First-principles data

## orthorhombic CsBa<sub>2</sub>(N<sub>3</sub>)<sub>5</sub> [Pnma]
hybrid DFT (HSE06) results
theoretical least direct gap: 5.19 eV
theoretical band gap with spin-orbit coupling: 5.19 eV

## trirutile MgTa<sub>2</sub>O<sub>6</sub>
DFT (r2SCAN) results
theoretical least direct gap: 3.44 eV
theoretical band gap with spin-orbit coupling: 3.39 eV
lab value: optical gap = 4.28 eV (at an unstated temperature, from the absorption edge in transmission, on a single crystal), band gap = 4.28 eV (absorption edge in optical transmission)